crystal, space group, system, functional, remark, result, measured
CsK3H4 (cesium potassium hydride), I4/mmm, "(001) biaxial strain, ε = +0.8%", HISS, -, calculated minimum vertical band gap 3.974 eV, -
In2SnSe (indium tin selenide), I-42d, "(110)-oriented surface, thickness t = 6.7 Å", HSE06, -, calculated minimum vertical band gap 0.648 eV, -
BAl4As4Sb, I-4m2, -, HSE06, -, calculated minimum vertical band gap 1.101 eV, -
RbC (rubidium carbide), Immm, -, HSE06, -, calculated minimum vertical band gap 4.472 eV, -
BI3 (boron iodide), P63/m, pressure: 4 GPa, DD-RSH-CAM, -, calculated minimum vertical band gap 3.747 eV, -
AgGaC4P2N2, Cmm2, -, HSE06, -, calculated minimum vertical band gap 4.335 eV, -
YInAl2N4 (yttrium indium aluminum nitride), I-4, -, r2SCAN, -, calculated minimum vertical band gap 2.626 eV, -
BiInS3 (bismuth indium sulfide), Pnma, "(001)-oriented surface, thickness t = 19.5 Å", r²SCAN+SOC, -, calculated minimum vertical band gap 1.685 eV, "BiInS3 (Pnma): band gap = 1.3 eV (film, 500 nm, optical absorption)"
In2Al6As7Sb, P3m1, -, rSCAN, doubtful: the gap is so narrow that the bands may be crossed or inverted, calculated minimum vertical band gap 0.053 eV, -
NaAgZn2F6 (sodium silver zinc fluoride), P4/mmm, -, SG4, -, calculated minimum vertical band gap 2.668 eV, -
Sr3SnTe4, Pmm2, -1% uniaxial strain along [001], r2SCAN, -, calculated minimum vertical band gap 1.104 eV, -
Cs3Rb2LiSb2 (cesium rubidium lithium antimonide), R-3m, -, HISS, -, calculated minimum vertical band gap 1.857 eV, -
C7H4F2Se, P21/m, -, DD-RSH-CAM, -, calculated minimum vertical band gap 3.082 eV, -
NaAg3TiS4 (sodium silver titanium sulfide), P-43m, -, evGW0@PBEsol, -, calculated minimum vertical band gap 2.840 eV, -
GeSn2Zn3O6, P4mm, -, HSE06, -, calculated minimum vertical band gap 2.709 eV, -
GeO2, Ima2, +2% uniaxial strain along [100], r²SCAN+SOC, -, calculated minimum vertical band gap 4.573 eV, "unstrained GeO2 (rutile, P42/mnm): band gap = 4.6 eV (single crystal, spectroscopic ellipsometry)"
MgZn4O5 (magnesium zinc oxide), I4/mmm, "(100) biaxial strain, ε = +0.75%", GW (G0W0@r²SCAN), -, calculated minimum vertical band gap 4.034 eV, "Zn0.8Mg0.2O (alloy, Fm-3m): smallest direct gap = 4.73 eV (film, abstract says band gap)"
Ti2GeO6, P-31m, at the lattice parameters of Ti2SnO6, WC, -, calculated minimum vertical band gap 1.730 eV, -
Al5C3N, P63mc, "(0001) biaxial strain, ε = -2%", r²SCAN+rVV10, -, calculated minimum vertical band gap 1.906 eV, -
Cu2CdSiS3Se, Cm, "(010) surface, 7.7 Å film", PBEsol, -, calculated minimum vertical band gap 1.643 eV, -
BaAs2O6, C2/c, +0.75% uniaxial strain along [001], HSE06, -, calculated minimum vertical band gap 4.974 eV; strain energy E_s 0.306 meV per atom; uniaxial normal stress (compression negative) 1.016 GPa, -
GaBSi4Sb2, I-4, -, LAK, -, calculated minimum vertical band gap 0.356 eV, -
SrSnTi2O6, R3, -, evGW0@r²SCAN, -, calculated minimum vertical band gap 4.385 eV, -
Na2Li2TiO4 (sodium lithium titanium oxide), C2/m, at the lattice parameters of Na2Li2HfO4, HSE06, -, calculated minimum vertical band gap 4.284 eV, -